compound  space group  system  lab value  functional  remark  result
stannite Cu2HgGeS4  I-42m  -  -  r²SCAN, of the electrons alone, at long wavelengths  -  double refraction 0.060; refraction index 3.212
LaPtAu  Ima2  -  -  r²SCAN+rVV10  -  atomic volume 23 Å^3/atom
NaCl-type ScSb  -  -  -  DFT-PBEsol  -  DOS within ~0.2 eV of E$_{F}$ 0.185 states/eV per atom; mean Fermi velocity ⟨v$_{F}$⟩ 6.807 10⁵ m/s; free-carrier plasma energy averaged over all directions 3.065 eV; direction-averaged ρλ 36.70 10⁻¹⁶ Ω m²
tetragonal U$_{2}$ReC$_{2}$  I4/mmm  no spin  -  DFT-r2SCAN  -  atomic volume 15 Å^3/atom
rhombohedral WB$_{2}$  R-3m  -  WB2 (P6/mmm): volume 8.03 Å³/atom (diffraction)  DFT-r2SCAN  -  atomic volume 9 Å^3/atom
CdCl2  Pnnm  -  CdCl2 (R-3m): band gap 6.4 eV (single crystal, near-normal-incidence reflectance)  DFT-HSE06  -  theoretical minimum direct band gap 4.27 eV
trigonal BaGeSi  P3m1  -  -  DFT-r2SCAN  -  net spin moment 0.0 μ_B/atom
CaHgZnTe3  P3m1  -  -  DFT-PBEsol  doubtful: the cell is unstable against strain in DFT  elastic stiffness constant C$_{11}$ 44.89 GPa; elastic stiffness constant C$_{12}$ 30.44 GPa; elastic stiffness constant C$_{13}$ 26.23 GPa; elastic stiffness constant C$_{33}$ 73.90 GPa; elastic stiffness constant C$_{44}$ -26.97 GPa
cubic Ge$_{6}$XeO$_{12}$  I-43m  -  -  DFT-HSE06  -  theoretical minimum direct band gap 5.27 eV
Zr$_{2}$InC MAX phase  -  -  -  PET-OMat-S (machine-learned potential)  -  atomic volume 19 Å^3/atom
tetragonal Mn$_{3}$Fe$_{2}$OsPt$_{4}$  P4/mmm  -  -  DFT-PBE  -  net spin moment 0.0 μ_B/atom
CsAg2PS4  I-42m  -  -  r²SCAN+rVV10  -  mass density 4.42 g/cc; crystal binding energy relative to isolated atoms 3.44 eV/atom
rutile SnO$_{2}$  P4$_{2}$/mnm  (001) surface plane, 4.8 Å film  SnO2 (P42/mnm): surface electron affinity 4.8 eV  revPBE+D3(BJ)  -  surface EA 6.0 eV
tetragonal FeVO$_{4}$  I4$_{1}$md  -  FeVO4 (P-1): ordered moment 4.51 μB (for Fe, the largest of three sites, along the ellipse's major axis, at 2 K, by neutron diffraction)  DFT-r2SCAN  -  maximum local moment m$_{max}$ 3.75 μ_B; saturation magnetic polarisation J$_{s}$ 0.00 T; energy gain of the FM state over the most stable alternative spin configuration -107 meV per magnetic atom
hexagonal BaAgBi  P6$_{3}$/mmc  -  -  DFT-PBEsol  -  bulk modulus B$_{0}$ 40 GPa
inverse perovskite Ba$_{3}$PbO  -  -  -  DFT-r2SCAN  -  formation energy per atom -1.6 eV/atom
Li2MgPt2Al3  P-4m2  -  -  DFT-r2SCAN  -  lowest of the three principal plasma energies 6.31 eV; α$_{sol}$ (flat surface) 24 %; negative of the ratio of the real to the imaginary part of the permittivity at 633 nm 3.66; reflectance at 633 nm 86 %; visible light transmission (VLT) at 10 nm film thickness 72 %
tetragonal TiSiCN  P4/mmm  -  -  DFT (LDA)  -  theoretical energy gap 0.0 eV
tetragonal InOCl  P4/nmm  -  -  r²SCAN+rVV10  -  atomic volume 23 Å^3/atom
MgHg3S3Se  Pm  -  -  GLLB-SC  -  direction-averaged hole mass m$_{h}$ (harmonic mean) 0.219 mₑ
monoclinic LiCo$_{2}$O$_{4}$  P2/m  -  -  r²SCAN+U  -  theoretical energy gap 1.4 eV
LiCo6Ge2Si2P2  P6/mmm  -  -  DFT-PBE  -  atomic volume 12 Å^3/atom
C in Si(001) at +3% strain under As at Δμ = −0.03 eV  -  -  -  VASP (PBE)  -  specific surface energy 0.449 J/m2; chemical potential for surface clearing -0.829 eV; mean surface stress τ 1.67 N/m; phase-boundary distance 0.73 eV; seg. energy 0.506 eV
orthorhombic CaMgAg  Pnma  wavelength: 350, thickness: 10  -  DFT-PBEsol  -  lowest of the three principal plasma energies 4.19 eV; ω$_{p}$,mid/ω$_{p}$,max (principal values) 0.90; reflectance at 350 nm 59 %; negative of the ratio of the real to the imaginary part of the permittivity at 350 nm 1.34; lightness L* 92; red–green coordinate a* -1